Computed values

Zn2SiO4 in R-3; r²SCANh; computed least direct gap 4.48 eV; density 4.28 g/cm³ [expt.: band gap 5.4 eV (willemite), density 3.9 g/cm³ (willemite)]
BaAgIn3 in I4mm; r²SCAN; plasma frequency 5.18 eV; rms Fermi velocity 8.66 ×10⁵ m/s; resistivity times mean free path 16.1 ×10⁻¹⁶ Ω m²; lowest plasma frequency 4.45 eV; highest plasma frequency 5.52 eV; resistivity times mean free path along best axis 14.1 ×10⁻¹⁶ Ω m²
Hf3O3N2 in Cm, monoclinic, missing hafnium atom, site 2a at 0.06 0 0.69; HSE06; transition level above valence band (+4/+2) 0.72 eV; transition level below conduction band (+4/+2) 3.83 eV; transition level above valence band (+2/+1) 1.22 eV; transition level below conduction band (+2/+1) 3.33 eV
Ni2RuInB in P4/mmm, tetragonal; r²SCAN; shear modulus 94.2 GPa; Young's modulus 244 GPa; Poisson ratio 0.30; density 9.23 g/cm³; hydrostatic bulk modulus 201 GPa; universal anisotropy index 0.56
Ca2Pd5Ga5 in Pmmm, orthorhombic; r²SCAN; interband ε2 (3 eV) 8.0; interband ε2 (5 eV) 6.4
BaMg2Ag3 in Cmcm, orthorhombic; r²SCAN; field gradient Vzz (Ba) 4.39 ×10²¹ V/m²; field gradient's asymmetry (Ba) 0.75; quadrupole coupling size (Ba) 25.0 MHz; highest NQR line (Ba) 13.7 MHz; field gradient Vzz (Mg) 0.54 ×10²¹ V/m²; field gradient's asymmetry (Mg) 0.73
SrAg2GeS4 in I-42m; r²SCAN; density 4.65 g/cm³; cohesive energy 3.78 eV/atom [expt.: density 4.688 g/cm³ (tetragonal, calculated from X-ray cell)]
NiGeIrO6 in P-31c; r²SCAN+U; hole mass (in the ab plane) 2.3 m_e; hole mass (along c) 2.8 m_e
diamond cubic Si in Fd-3m, Pt on Si's site next to interstitial O; r²SCAN; transition level above valence band (+1/0) -0.01 eV; transition level above valence band (0/-1) 0.71 eV
GdB3O6 in C2/c; r²SCAN; distance to the next conduction band of its spin 0.00 eV; distance to the conduction bottom of the other spin 1.57 eV; hole mass 2.2 m_e; hole density of states mass 2.0 m_e; effective density of valence states at 300 K 7.3e+19 per cm³; distance to the next valence band of its spin 0.13 eV
Sc4SbTe3 in I4/mmm; PBEsol with spin–orbit coupling; resistivity at 300 K 38.0 μΩ cm
ZrNiCuSi2 in I-4m2, tetragonal; AM05; density of states within about 0.2 eV of the Fermi level 0.278 states/eV per atom
V6CrMn2 in C2/m, monoclinic; r²SCAN; quadrupole coupling size (Mn) 19.5 MHz; highest NQR line (Mn) 5.84 MHz
PaSc3Ru3 in R3m, rhombohedral; r²SCAN; reflectance (450 nm) 51 %; reflectance (550 nm) 53 %; reflectance (633 nm) 53 %; reflectance (650 nm) 52 %
Cd2GeSiP4 in I-4; PBEsol; bulk modulus 78 GPa
Ca3Zn2Si4 in C2/m; r²SCAN; elastic constant (C46) -14.7 GPa
Ti6Ge2Si in P-62m, hexagonal; r²SCAN; unscreened plasma energy of free electrons 2.63 eV; least unscreened plasma energy over polarisations 1.67 eV; lowest plasmon 18.16 eV; plasmonic quality −ε1/ε2 at 633 nm 0.23; sunlight absorbed by an opaque piece 45 %; daylight through a 10 nm film 33 %
TaFe2Pt8 in C2/m, monoclinic; r²SCAN; field gradient Vzz (Ta) -3.19 ×10²¹ V/m²; field gradient's asymmetry (Ta) 0.81; quadrupole coupling size (Ta) 244 MHz; highest NQR line (Ta) 48.7 MHz; field gradient Vzz (Fe) 0.91 ×10²¹ V/m²; field gradient's asymmetry (Fe) 0.80
Y4Pd3Cu in Pmm2, orthorhombic, neutral antisite copper on the yttrium sublattice (next to 2 Cu and 5 Pd), 32-atom cell, from the pure elements; r²SCAN; formation energy 2.22 eV
Na2CuFeF7 in C2/c, monoclinic; r²SCAN+U; volume 12.5 Å³ per atom [expt.: volume 12.72 Å³/atom (293 K, diffraction)]
Ba2Cu3AmO6 in P4/mmm, tetragonal; r²SCAN+U; net magnetic moment 0.00 μB per atom
Ba4CoNbO8 in Cmmm, orthorhombic, at 600 K; r²SCAN+U; cubic forces at classical thermal displacements percent of harmonic 22; four phonon percent of heat carrying phonons scattering 12; tunnelling percent of conductivity 20
FrTe2O6 in R-3m, rhombohedral; r²SCAN; mean Bader basin volume (Fr) 38.2 Å³; mean Bader basin volume (Te) 9.6 Å³; mean Bader basin volume (O) 14.3 Å³
V6Fe5Co in Immm; r²SCAN; net magnetic moment 0.13 μB per atom
Ba2AgSn3 in Fmmm, orthorhombic; r²SCAN; resistivity times mean free path along worst axis 225 ×10⁻¹⁶ Ω m²
CrZn2 in C2/m; r²SCAN; electrons per atom (filled shells, Cr 3d) 5.3; band centre from the Fermi level (filled shells, Cr 3d) -2.09 eV; electrons per atom (filled shells, Zn 3d) 10; band centre from the Fermi level (filled shells, Zn 3d) -7.68 eV
Ca8NiN2 in C2/m, monoclinic; r²SCAN; elastic constant (C11) 66.1 GPa; elastic constant (C12) 13.3 GPa; elastic constant (C13) 23.1 GPa; elastic constant (C22) 70.3 GPa; elastic constant (C23) 15.0 GPa; elastic constant (C33) 61.9 GPa
SbAsN6 in R3; r²SCAN+D4; lowest optical phonon at the zone centre (negative if imaginary) 133.5 cm⁻¹
IrOs2O6 in P42/mnm, neutral O vacancy, O-rich; r²SCAN; formation energy 4.08 eV
Mg3Pd4Ga2 in P-3m1; r²SCAN; resistivity times mean free path along worst axis 13.7 ×10⁻¹⁶ Ω m²
strontium magnesium tetrafluoride (SrMgF4) in Cmc2_1, orthorhombic, substitutional lithium on the magnesium site; r²SCAN with HSE06 band edges (remark: further charges may be stable); zero phonon line (electron capture at charge 0) 6.28 eV; relaxation energy (electron capture at charge 0) 3.03 eV; mean phonon energy (electron capture at charge 0) 55 meV; lower bound on the Huang Rhys factor (electron capture at charge 0) 55.0; classical barrier to nonradiative capture (electron capture at charge 0) 0.87 eV; emission peak if radiative (electron capture at charge 0) 3.25 eV
W2OsN in P4/nmm; r²SCAN; formation energy 0.03 eV per atom